Computed values

We ran r²SCAN on CaScPd6 (space group P4/mmm) and found that its electronic DOS at the Fermi energy is 0.73 per eV per atom.
When 3R-LaCuO₂ (-0.8% biaxial strain in the (10-10) plane) is calculated with r²SCAN (remark: doubtful), the direction-averaged hole mass mh (harmonic mean) is 1.986 m0.
When InGaN2 (space group P3m1) (-3% uniaxial strain along [0001], other dimensions held) is calculated with evGW@r²SCAN, the calculated smallest valence-to-conduction band gap at the same k-point is 1.705 eV. When In0.5Ga0.5N (alloy, wurtzite, P63mc) is measured, the band gap is 1.75 eV (film, 295 K, optical absorption).
When a Lu-on-Nb antisite defect in scheelite LuNbO₄ is calculated with r²SCAN with HSE06 band edges (remark: further charges may be stable), the E_ZPL (electron capture, initial charge -1) is 4.16 eV, the dFC (electron capture, initial charge state -1) is 1.24 eV, the ⟨ħω⟩ (e⁻ capture, initial q = -1) is 53 meV, the lower-bound Huang-Rhys factor for capture of an electron by the defect with charge -1 is 23.6, the classical barrier for electron capture by multiphonon emission at a center of charge -1 is 1.72 eV and the peak photon energy emitted if electron capture by the -1 charge state is radiative is 2.92 eV.
We ran HSE06 with spin–orbit coupling on holes in rock-salt CaO (space group Fm-3m) and found that its thermopower at 900 K for a doping level of 1e+18 cm⁻³ is 811 μV K⁻¹, its thermopower at 900 K for a doping level of 1e+19 cm⁻³ is 613 μV K⁻¹, its thermopower at 900 K for a doping level of 1e+20 cm⁻³ is 416 μV K⁻¹ and its thermopower at 900 K for a doping level of 1e+21 cm⁻³ is 230 μV K⁻¹.
We ran r²SCAN+rVV10 on BiIr₂O₇ (space group Aea2, No. 41) (remark: the magnetic order is undecided) and found that its largest atom-resolved magnetic moment is 0.59 μB, its magnetization is 0.03 T, its modulus of the electron spin polarization P(EF) is 9 % and its energy advantage of parallel spin alignment over the best alternative arrangement is -8 meV per magnetic atom.
When CrTiSbO₆ (space group P4₂nm, No. 102) is calculated with r²SCAN with spin–orbit coupling, the E_MAE is -0.039 meV per magnetic atom.
We ran r²SCAN on Cu₁₅AuAl₄ (space group P4/mmm, No. 123) and found that its average Bader volume of Cu is 13.2 Å3, its average Bader volume of Au is 18.0 Å3 and its average Bader volume of Al is 7.3 Å3.
When rhombohedral K₂Sn₂O₃ (space group R-3m, No. 166) is calculated with HSE, the calculated energy band gap is 1.74 eV.
When AlSiP3 (space group Pnma) is calculated with r²SCAN with spin–orbit coupling (remark: The undoped crystal's own electrons and holes change the coefficient by 10 μV/K or more up to 10¹⁸ per cm³ at 600 K and up to 10¹⁹ at 900 K, and the second set's often at heavier doping and lower temperature too. Those values hang on the gap, and on giving electrons and holes the same relaxation time. r2SCAN usually makes a gap too narrow. HSE06 gives these bands a gap of 0.87 eV), the thermopower S (undoped, T = 300 K) is -156 μV K⁻¹, the thermopower S (undoped, T = 600 K) is -76 μV K⁻¹ and the thermopower S (undoped, T = 900 K) is -52 μV K⁻¹.
When LaAgMgTe₃ (space group P2₁/m, No. 11) (at 300 K) is calculated with r²SCAN+rVV10, the phonon frequency at 50% of cumulative κ_lat (grain size 100 nm) is 37 cm-1 and the phonon frequency at 90% of cumulative κ_lat (grain size 100 nm) is 106 cm-1.
We ran r²SCAN on the (110) surface of Sc3In (space group Pm-3m) (ending in half a plane of ScIn over 2 Sc) and found that its mean tensile surface stress (τ11 + τ22)/2 is 1.5 N/m.
We ran r²SCAN on MgHfMoO6 (space group P42nm) and found that its atomic volume is 11.5 Å3/atom.
We ran r²SCAN+rVV10 on Cs₃Ho₃NpS₈ (space group R-3m, No. 166) and found that its average Bader charge of Cs is 0.81 e, its average Bader charge of Ho is 1.97 e, its average Bader charge of Np is 2.04 e and its average Bader charge of S is -1.30 e.
When Tl₂ZnV₃F₁₂ (space group C2/m, No. 12) is calculated with r²SCAN+U, the Vzz(Tl) is 3.89 ×10²¹ V/m², the quadrupole asymmetry parameter for thallium is 0.55, the Vzz(Zn) is 2.71 ×10²¹ V/m², the quadrupole asymmetry parameter for zinc is 0.34, the magnitude of e²qQ/h at the Zn site is 7.99 MHz and the Zn NQR frequency ν_NQR (highest line) is 2.34 MHz.
When ZnMnCr₄Te₈ (space group F-43m, No. 216) is calculated with r²SCAN+rVV10, the atomic volume is 26.5 Å3/atom.